DFT results

Be6Te5Se (Cm) by GFN1-xTB (tight binding) -> compression modulus 86 GPa
Al3PAs2 (I-4m2) by DFT (PBEsol) -> compression modulus 77 GPa
TiWCo6 (P-6m2) by PET-OMat-S (machine-learned potential) -> compression modulus 219 GPa
KNi2AlO6 (R-3) by r²SCAN+rVV10 -> compression modulus 80 GPa
TlAlTi2O6 (C2/m) by r²SCAN+rVV10 -> compression modulus 78 GPa
LiC3I (P3) by r²SCAN+rVV10 -> compression modulus 61 GPa
In2Ga2Te2SeS (Cm) by MACE-MPA-0+D3(BJ) (machine-learned potential) -> compression modulus 27 GPa
Cs2GeCl6 (Fm-3m) by DFT (PBEsol) -> compression modulus 12 GPa
TaV2CN2 (P3m1) by PET-MAD-S 1.6 (machine-learned potential) -> compression modulus 291 GPa
TaW2 (I4/mmm) by DFT (r2SCAN) -> compression modulus 277 GPa
cubic lanthanum dihydride by DFT (PBEsol) -> compression modulus 67 GPa [experiment: bulk modulus = 66.7 GPa (at room temperature, by high-pressure x-ray diffraction)]
calcium monouranate (CaUO4) (R-3m) by r²SCAN+rVV10 -> compression modulus 159 GPa
Sm3B4N (R-3m) by DFT (PBE) -> compression modulus 150 GPa
Ir2RhPt (I4/mmm) by DFT (r2SCAN) -> compression modulus 327 GPa
Tl6InAs3 (P21/m) by r²SCAN+rVV10 -> compression modulus 26 GPa
Hf2TaC3 (P-3m1) by DFT (r2SCAN) -> compression modulus 277 GPa
HfZr3N4 (P-6m2) by DFT (PBEsol) -> compression modulus 268 GPa
calcium dichloride (CaCl2) (Fm-3m) by PET-OMAD-S (machine-learned potential) -> compression modulus 43 GPa
ZrWC (P3m1) by PET-OMat-S (machine-learned potential) -> compression modulus 205 GPa
LiAg3Br4 (Pm-3m) by DFT (PBEsol) -> compression modulus 47 GPa
beryllium molybdate (BeMoO4) (F-43m) by DFT (r2SCAN) -> compression modulus 86 GPa
Na8SO3 (Pm-3m) by DFT (PBEsol) -> compression modulus 41 GPa
MnTaO3F3 (R3) by r²SCAN+U -> compression modulus 44 GPa
fcc platinum, under an applied pressure of 2.5 GPa by PET-OMAD-S (machine-learned potential) -> compression modulus 279 GPa [experiment: Pt (Fm-3m) at ambient pressure: bulk modulus = 282.7 GPa (298 K)]
PtNiAl3 (P3m1) by PET-OMat-S (machine-learned potential) -> compression modulus 140 GPa
hcp rhenium, under an applied pressure of 8 GPa by PET-OMAD-S (machine-learned potential) -> compression modulus 364 GPa [experiment: Re (hcp, P63/mmc) at ambient pressure: bulk modulus = 372 GPa]
CdHgTe2 (P3m1) by DFT (PBEsol) -> compression modulus 42 GPa
hcp yttrium, under an applied pressure of 4 GPa by PET-OMAD-S (machine-learned potential) -> compression modulus 47 GPa [experiment: Y (P63/mmc) at ambient pressure: bulk modulus = 41 GPa (293 K, adiabatic)]
Mg2TiSnO6 (R3) by rigid-ion Morse (force field) -> compression modulus 156 GPa
potassium fluoride (KF) (Fm-3m) by DFT (PBE) -> compression modulus 30 GPa [experiment: bulk modulus = 31.13 GPa (rock salt, 298 K, adiabatic, from single-crystal constants, ultrasonic pulse)]
hafnium carbodiimide (Hf(CN2)2) (P2/m) by r²SCAN+rVV10 -> compression modulus 58 GPa
osmium diboride (OsB2) (R-3m) by DFT (r2SCAN) -> compression modulus 340 GPa [experiment: OsB2 (Pmmn): bulk modulus = 343 GPa (equation of state)]